Computed values

When alpha-MnS (Fm-3m) is calculated with HSE06, the calculated least direct gap is 3.46 eV.
We ran r²SCAN on WRuLiO6 (R3, No. 146) and found that its calculated least direct gap is 0.56 eV.
We ran HSE06 on Sb4Se3SI4 (Pm) and found that its calculated least direct gap is 2.00 eV.
When AgAlSiS4 (I-4) is calculated with HSE06, the calculated least direct gap is 4.15 eV.
We ran HSE06+D3 on H3Br4O2Cl (P1, No. 1) and found that its calculated least direct gap is 3.45 eV and its density is 2.76 g/cm³.
When SiH3I (P21/c, No. 14) is calculated with HSE06, the calculated least direct gap is 5.27 eV.
We ran HSE06+D3 on YSbBr6 (R3, No. 146) and found that its calculated least direct gap is 4.06 eV, its density is 4.37 g/cm³ and its energy above competing phases is 20 meV/atom.
When Bi5Ca4Li5Na2 (I-4, No. 82) is calculated with HSE06, the calculated least direct gap is 1.61 eV.
When VCsF3 (R-3m, No. 166) is calculated with HSE06, the calculated least direct gap is 4.02 eV, the density is 4.56 g/cm³ and the energy above competing phases is -22 meV/atom.
When CaKP (P-6m2, No. 187) (ISPIN = 1) is calculated with r²SCAN, the calculated least direct gap is 0.62 eV.
When SnGaAgS4 (I-4, No. 82) is calculated with HSE06, the calculated least direct gap is 2.51 eV.
When AlCuGeS4 (Imma, No. 74) is calculated with HSE06, the calculated least direct gap is 1.06 eV.
In the lab, KLaTiO4 (P4/nmm) shows a band gap of 4.09 eV (powder). We ran HSE06 on KLaTiO4 (P4/nmm) and found that its calculated least direct gap is 4.25 eV, its density is 4.86 g/cm³ and its energy above competing phases is -10 meV/atom.
We ran HSE06 on Tl2U2O7 (C2/m) and found that its calculated least direct gap is 3.14 eV.
In the lab, InLiS2 (orthorhombic wurtzite-type (beta-NaFeO2 type), Pna21) shows a band gap of 3.72 eV (single crystal, 80 K, optical absorption edge). We ran r²SCAN on InLiS2 (R-3m, No. 166) and found that its calculated least direct gap is 2.33 eV.
When CdBa2Te3 (Pnma, No. 62) is calculated with r²SCAN, the calculated least direct gap is 1.87 eV.
We ran HSE06 on SnCa3Te4 (I4/mmm, No. 139) and found that its calculated least direct gap is 1.17 eV.
When OsSr2H6 (Fm-3m, No. 225) is calculated with r²SCAN, the calculated least direct gap is 2.84 eV.
Experiment gives AgBr (face centered cubic, Fm-3m) a density of 6.47 g/cm³. Experiment gives AgBr (phase not stated) a smallest direct gap of 4.44 eV (4.2 K, exciton peak plus binding energy, optical absorption). When AgBr (F-43m, No. 216) is calculated with HSEsol, the calculated least direct gap is 2.23 eV, the density is 5.30 g/cm³ and the energy above competing phases is -93 meV/atom.
We ran HSE06 on CuZnAs (F-43m) and found that its calculated least direct gap is 0.28 eV.
We ran PBE on jadeite-type AlNaGe2O6 and found that its calculated least direct gap is 3.39 eV.
We ran HSE06 on AgBe2BO3F2 (R32, No. 155) and found that its calculated least direct gap is 4.74 eV.
We ran HSE06+D3 on α-TiNBr and found that its calculated least direct gap is 1.59 eV and its density is 4.49 g/cm³.
When BiNaCs2Cl6 (P-3m1, No. 164) is calculated with HSE06, the calculated least direct gap is 4.85 eV.
When KBO2 (Pnma) is calculated with HSE06, the calculated least direct gap is 6.00 eV.
When Sn2Cs2O3 (I213, No. 199) is calculated with HSE06, the calculated least direct gap is 2.15 eV.
We ran HSE06 on NaAuO (I4/mmm) and found that its calculated least direct gap is 2.72 eV.
We ran r2SCAN+U+rVV10 on tetragonal RbCrF3 perovskite (I4/mcm) and found that its calculated least direct gap is 2.06 eV.
When TaThN3 (Pm-3m, No. 221) is calculated with r²SCAN, the calculated least direct gap is 0.40 eV.
When CrVO4-type TlPO4 is calculated with HSE06, the calculated least direct gap is 3.07 eV, the density is 6.26 g/cm³ and the energy above competing phases is -1 meV/atom.
In the lab, Mg3N2 (Ia-3) shows a band gap of 2.8 eV and a density of 2.712 g/cm³ (298 K). When anti-La2O3-type Mg3N2 is calculated with HSE06, the calculated least direct gap is 2.84 eV, the density is 2.95 g/cm³ and the energy above competing phases is 132 meV/atom.
When VNbCl6 (R3, No. 146) is calculated with r2SCAN+U+rVV10, the calculated least direct gap is 0.49 eV.